Computed values

Sc<sub>4</sub>SnSe<sub>3</sub> [Cmmm]; HSE06; calculated bandgap energy 0.00 eV
Ca2FeRhO6 [P-1]; HSE06; calculated bandgap energy 0.77 eV
RhIr<sub>2</sub>Si<sub>2</sub> [P-3m1]; r2SCAN; formation energy -0.75 eV/atom
BaMg2S3 [Immm]; r2SCAN; effective mass of holes in the b direction 0.35 m_0; effective mass of holes in the c direction 0.82 m_0; a-axis hole effective mass 1.3 m_0
AgZnGaTe<sub>3</sub> [Cm], cadmium at the silver position (Cd<sub>Ag</sub>); a hydrogen-like model (on r²SCAN+rVV10's band mass) (remark: a hydrogen-like estimate); DD-RSH-CAM donor transition level below the conduction band minimum 0.01 eV; DD-RSH-CAM depth of the defect's deepest level from the nearer band edge 0.01 eV
Zr2PdNiGe4 [Pm], Sb substituting for Ge (next to 3 Ge, 2 Ni, 2 Pd and 2 Zr), 1 in 16; HSEsol; electronic density of states near the Fermi level (within about 0.4 eV) 0.300 states/eV per atom
TbRu4Au [F-43m], lattice parameters set to TbMn4Au values; PBEsol+SOC; magnetic moment 0.89 μB/atom
Rb<sub>2</sub>PuO<sub>5</sub> [P4/mmm]; r2SCAN; O 2p orbital occupancy per atom 4.5; centre of gravity of the occupied O 2p states with respect to the Fermi energy -2.43 eV
Co3Ni [R-3m], +3% biaxial strain in the (0001) plane; r2SCAN; magnetic moment 1.55 μB/atom
Ca2LuSbO6 [C2/m]; r2SCAN; calculated bandgap energy 4.35 eV
zinc-blende InP, tungsten at the indium position (W<sub>In</sub>); r²SCAN+rVV10 with HSE06 band edges; zero-phonon line for hole capture in charge state 0 1.14 eV; reorganization energy for hole capture by the q = 0 defect 0.10 eV; photoluminescence peak energy for radiative recombination of a valence-band hole with the defect in charge state 0 1.04 eV; PL FWHM (300 K, hole capture, initial charge 0) 0.17 eV
IrZr/HfO<sub>2</sub> interface; r2SCAN (remark: a learned potential made the glass; this method failed a lab check: effective work function on HfO₂); effective work function (EWF) 3.81 eV
Sn4SiGe3 [Cm], -0.5% uniaxial strain along [001]; PBEsol (remark: without LO-TO splitting); ω<sub>max</sub>(Γ) 351 1/cm
BaGaNpO<sub>6</sub> [P312]; r²SCAN shifted to the HSE06 gap; direct-transition absorption onset at α = 1 × 10⁴ cm⁻¹ 3.03 eV; calculated optical absorption onset relative to E<sub>g</sub> 0.13 eV; direct-transition absorption onset at α = 10 × 10⁴ cm⁻¹ 3.94 eV; direct-transition absorption coefficient α(589 nm) 0.00 per μm; theoretical maximum power conversion efficiency of a 0.5 μm thick solar cell from direct absorption 3.5 %
CuGaI<sub>3</sub>Br [P1], calculated at 300 K; r²SCAN+rVV10; median mean free path of heat carriers 16 nm; thermal-conductivity-weighted median phonon group velocity 1.3 km s⁻¹; median lifetime of the phonons responsible for heat conduction 11 ps
SrBiOsO<sub>6</sub> [P-31c]; r2SCAN; average volume of strontium atoms by Bader partitioning 17.8 Å3; average volume of bismuth atoms by Bader partitioning 17.1 Å3; average volume of osmium atoms by Bader partitioning 9.8 Å3; average volume of oxygen atoms by Bader partitioning 15.5 Å3
Cs<sub>3</sub>LiTi<sub>7</sub>O<sub>16</sub> [P1]; HSE06; calculated bandgap energy 4.56 eV
DyFeSi [P4/nmm]; r2SCAN; shear modulus G 49.3 GPa; elastic modulus (E) 126 GPa; ν 0.28; ρ 7.58 g/cc; hydrostatic bulk modulus 94.9 GPa; A^U 0.69
Na2PbGeCl6 [R3]; r²SCAN+rVV10; volume per atom 27.1 Å³ per atom
Rh2FeAl [P4/mmm]; r2SCAN; CIE L* 76; CIELAB a* 0.00; color parameter b* -3; chroma C* 3
BaAg<sub>2</sub>As<sub>2</sub> [I4/mmm]; MACE-MPA-0 (machine-learned potential); volume per atom 24.0 Å³ per atom; vs measured: volume = 23.02 Å³/atom (295 K, diffraction)
CsF<sub>5</sub> [P6<sub>3</sub>/mmc]; r2SCAN; Bader partial charge averaged over Cs sites 0.97 e; Bader partial charge averaged over F sites -0.19 e
CsCoRe2O8 [C2/m]; r²SCAN+U; formation energy relative to the convex hull 62 meV/atom; ρ 5.01 g/cc; formation energy per atom including spin-orbit coupling -1.834 eV/atom
Cu<sub>4</sub>SiGeTe<sub>6</sub> [Cm]; HSE06; electronic density of states near the Fermi level (within about 0.4 eV) 0.086 states/eV per atom; ΔH<sub>mix</sub> relative to Cu<sub>2</sub>GeTe<sub>3</sub> (Imm2) and Cu<sub>2</sub>SiTe<sub>3</sub> (Imm2) -0.206 meV/atom
Ag<sub>3</sub>CrF<sub>6</sub> [R-3c]; r²SCAN+U; magnetic moment 0.30 μB/atom
K<sub>4</sub>Zn<sub>2</sub>SnGe [Amm2]; r2SCAN; elastic stiffness C44 3.9 GPa; elastic stiffness C55 19.4 GPa; elastic stiffness C66 6.8 GPa
SiSe2 [I-42d], Si vacancy; r²SCAN+rVV10 with HSE06 band edges (remark: further charges may be stable); N<sub>unpaired</sub> (q = 0) 0.00; N<sub>unpaired</sub> (q = -1) 1; N<sub>unpaired</sub> (q = -2) 0.00; N<sub>unpaired</sub> (q = -3) 1; N<sub>unpaired</sub> (q = -4) 0.00
Cs<sub>3</sub>RbMg<sub>2</sub>Cl<sub>8</sub> [P-3m1]; r²SCAN+rVV10; formation energy relative to the convex hull 77 meV/atom; atomisation energy per atom 3.50 eV/atom; ρ 2.79 g/cc
Cu(001)/SnO<sub>2</sub>(100) (rutile type) interface; r²SCAN+rVV10 (remark: this method failed a lab check: a work of adhesion's change between two substrates); work of separation W<sub>sep</sub> 1.39 J m-2; W<sub>ad</sub> (capped at 2γ_metal) 1.39 J m-2; θ<sub>c</sub> 108 °
K2FeSnCl6 [P-1]; HSE06; calculated E<sub>g</sub>^dir 3.58 eV; calculated electronic band gap E<sub>g</sub> with SOC included 3.46 eV
Ag2PdO3 [Cm]; HSE06; calculated E<sub>g</sub>^dir 1.60 eV
Na<sub>2</sub>Cu<sub>2</sub>MnSe<sub>4</sub> [C2/m]; r2SCAN; saturation magnetization 0.23 T; spin polarization ratio at the Fermi level 56 %